Computed values

formula & space group & method & volume per atom [A^3/atom] & observed \\
\hline
As1 H1 Si1 & P213 & DFT-r2SCAN & 17.4 & - \\
S1 Se1 Zr1 & P3m1 & r2SCAN+D4 & 24.6 & - \\
CuAuCl4 & C2/c & optB86b-vdW & 24.2 & - \\
Ba2FeWO6 & Fm-3m & DFT-r2SCAN & 13.3 & volume 13.46 Å³/atom (diffraction) \\